formula & symmetry & theory & dω_max/dP [cm-1/GPa] & Grüneisen parameter of the highest-frequency mode & minimum mode Grüneisen parameter for frequencies at or above 50 cm-1 & bulk modulus B [GPa] & experiment \\
\hline
Mn$_{2}$VO$_{6}$ & No. 136 & r2SCAN+U & 6.4 & 1.99 & -4.1 & 235 & - \\
IrP$_{3}$O$_{9}$ & No. 2 & r²SCAN & -0.8 & -0.01 & -0.25 & 23 & - \\
SrGaGe & No. 194 & r²SCAN & 5.7 & 1.15 & -0.1 & 49 & - \\
monoclinic Cu$_{2}$SnS$_{3}$ & - & r²SCAN & 6.0 & 1.26 & -1.2 & 75 & - \\
AgBiSCl$_{2}$ & No. 63 & r²SCAN & 8.6 & 1.08 & -1.6 & 39 & - \\
ordered Sn$_{0.5}$Ge$_{0.5}$O$_{2}$ & No. 65 & r²SCAN & 5.8 & 1.61 & -4.8 & 226 & - \\
gamma-GaSe & No. 160 & r2SCAN+rVV10 & 4.4 & 0.37 & 0.21 & 26 & GaSe (P-6m2): bulk modulus = 34 GPa (give or take 2, by compression) \\
LaPS$_{4}$ & No. 142 & r2SCAN+rVV10 & 3.1 & 0.21 & 0.0 & 39 & - \\
Ca$_{2}$Si$_{5}$N$_{8}$ & No. 9 & r²SCAN & 6.0 & 0.95 & -3.1 & 174 & - \\
Zr5AgSb3 & P63/mcm & r²SCAN & 3.5 & 1.64 & 0.6 & 121 & - \\
ordered Ga$_{0.25}$Al$_{0.75}$Sb & No. 215 & r2SCAN+rVV10 & 6.2 & 1.06 & -2.0 & 57 & - \\
NbNi3 & Pmmn & r²SCAN & 2.6 & 2.26 & 1.5 & 230 & - \\
monoclinic ThC$_{2}$ & - & r²SCAN & 2.9 & 0.23 & 0.23 & 122 & - \\
rock-salt MgS & Fm-3m & r²SCAN & 8.8 & 2.96 & 2.96 & 80 & bulk modulus = 78.9 GPa \\
RuB$_{2}$ & No. 59 & r²SCAN & 4.0 & 1.41 & 0.99 & 293 & bulk modulus = 281 GPa (X-ray diffraction under pressure) \\
Lu2Ge2O7 & C2/m & r²SCAN & 5.1 & 0.72 & -9.9 & 139 & - \\
TlCuZrS$_{3}$ & No. 63 & r²SCAN & 6.5 & 0.82 & 0.41 & 43 & - \\
Ba3ZnSb2O9 & P63/mmc & r²SCAN & 7.9 & 1.21 & 0.42 & 115 & - \\
NiAs-type IrSn & No. 194 & r²SCAN & 2.7 & 2.66 & 1.9 & 170 & - \\
Sc$_{5}$SiS$_{4}$ & No. 87 & r²SCAN & 5.5 & 1.37 & 0.3 & 97 & - \\
TiS & P63/mmc & r²SCAN & 4.0 & 1.65 & 1.39 & 142 & - \\
Zr$_{2}$NiP$_{2}$ & No. 194 & r²SCAN & 3.9 & 1.52 & 1.3 & 165 & - \\
CuB2O4 & I-42d & r²SCAN & 4.7 & 0.75 & -0.8 & 189 & - \\
γ-Si$_{3}$N$_{4}$ & No. 227 & r²SCAN & 4.2 & 1.37 & 0.66 & 322 & bulk modulus = 308 GPa (cubic spinel (gamma), powder, quoted from earlier experiment) \\
MgCN$_{2}$ & No. 166 & r²SCAN & 7.8 & 0.35 & -0.03 & 96 & - \\
Ti5AlSb2 & I4/mcm & r²SCAN & 6.1 & 1.71 & 1.0 & 124 & - \\